Computed values

Pd2InSe3 (P-3m1); r2SCAN; ħω_p (intraband, unscreened): 3.04 eV; smallest principal value of unscreened ħω_p: 2.59 eV; lowest bulk plasmon energy: 16.94 eV; opaque-surface solar absorptance α_sol: 44 %; VLT (10 nm film): 23 %; hyperbolic spectral bandwidth Δ(ħω): 0.00 eV
BaCu2O2 (I4_1/amd), +2% [100] uniaxial strain; r2SCAN; volume per atom: 16.7 Å³ per atom; vs expt.: unstrained BaCu2O2 (I41/amd): volume = 16.48 Å³/atom (diffraction)
La3PtGa5O14 (P321); r2SCAN; ordinary refractive index: 2.006; refractive index for polarisation parallel to the c-axis: 2.058
LiHfPdIn (F-43m); r2SCAN; E_hull: 0.0 meV per atom; atomization energy per atom: 4.19 eV per atom; mass density: 9.97 g/cm^3; formation energy with SOC: -0.578 eV per atom
P-3m1 Sb2Te(0001) on R-3m GeSb2Te4(0001); r2SCAN+rVV10 (remark: this method failed a lab check: work of separation); interfacial work of separation: 0.39 J/m^2
Tl3Hg2ZnF9 (P-3m1); r2SCAN; electron DOS effective mass: 1.3 m₀; conduction band effective density of states N_c at 300 K: 3.9e+19 per cm³; CB1–CB2 separation: 1.18 eV; effective mass of holes: 1.0 m₀; valence-band density-of-states effective mass: 6.9 m₀; effective valence band density of states (300 K): 4.5e+20 per cm³
PtAu5 (Cmmm); mBEEF; average DOS within approximately ±0.2 eV of the Fermi level: 0.311 states/eV per atom
Cr3RuRh4 (I4/mmm); r2SCAN; Bader partial charge averaged over Cr sites: 0.85 e; Bader partial charge averaged over Ru sites: -0.08 e; Bader partial charge averaged over Rh sites: -0.62 e
Fe5B3 (I4/mcm); r2SCAN+DMFT at 600 K with a fixed double counting; smaller of the magnetic-ion shares of the valence and conduction band edge states in DMFT, taken as 0 when no gap exists or a wide band sets it: 0.00 %
Ti2Zn2C (R-3m); r2SCAN; density of states at the Fermi energy: 0.38 per eV per atom
ScO2 (C2/m), biaxially strained by -1.2% in the (001) plane; PBEsol; hole effective mass (harmonic mean over directions): 2.320 m₀; ΔE vs. the undeformed cell: 2.975 meV per atom; mean in-plane stress σ_∥ (positive = tensile): -3.891 GPa
Sr3Ti2PbO9 (P-3m1); MACE-MPA-0 (machine-learned potential); volume per atom: 13.3 Å³ per atom
VSiO(PO4)2 (P4/ncc), neutral Si vacancy, Si-rich; r2SCAN+U; variation of the total magnetic moment: 0.0 μB
Sc2SbBi (P63/mmc), +1.5% biaxial strain in the (0001) plane; rSCAN; calculated band gap E_g: 0.00 eV
Sr2PbO4 (Pbam), calculated at 600 K; r2SCAN; frequency at which the normalised accumulated lattice thermal conductivity reaches 50%: 52 cm⁻¹; frequency at which the normalised accumulated lattice thermal conductivity reaches 90%: 153 cm⁻¹
Tl4HoEr3S8 (R-3m); r2SCAN+rVV10; volume per atom: 25.2 Å³ per atom
WMo2VTe8 (P3m1), neutral molybdenum vacancy (site 1 of 2), 36-atom supercell; r2SCAN+rVV10; average nearest-neighbor outward relaxation at the defect site: -0.028 angstrom; largest atomic shift in the host crystal: 0.032 angstrom
Rb3PrAc2S6 (C2/m); r2SCAN+rVV10 (remark: 4f levels left out); E_hull: 5 meV per atom; mass density: 4.58 g/cm^3; formation energy with SOC: -2.144 eV per atom
RuAsSe (P2_1/c), with the lattice vectors of FeAsSe; DD-RSH-CAM; calculated direct gap E_g,dir: 1.654 eV
Ge2Sb4SeTe7 (Pm), +3.38% shear strain between [010] and [001]; rev-vdW-DF2; ΔE vs. the undeformed cell: 2.446 meV per atom; tangential stress: 0.736 GPa
Ba2PtSe (R-3m), calculated at 600 K; r2SCAN+rVV10; median free path ℓ of the phonons that carry heat: 10 nm; κ-weighted median phonon speed: 1.4 km/s; median τ_ph (heat carriers): 7.1 ps
C12H18BaN8O10 (C2); r2SCAN+rVV10; electron mass parallel to the b-axis: 2.7 m₀
Rh2Pd3Pt3 (Immm); r2SCAN; minimum rhodium–platinum bond distance d_min: 2.72 angstrom; minimum rhodium–palladium bond distance d_min: 2.73 angstrom; minimum palladium–platinum bond distance d_min: 2.75 angstrom
MoB2O6 (C2); r2SCAN; switching energy barrier ΔE (upper limit): 290 meV per atom; upper bound on the polar well depth: 254 meV per atom; upper bound on the ideal switching field: 178 MV/cm; total-energy difference E(nonpolar reference) − E(polar): 254 meV per atom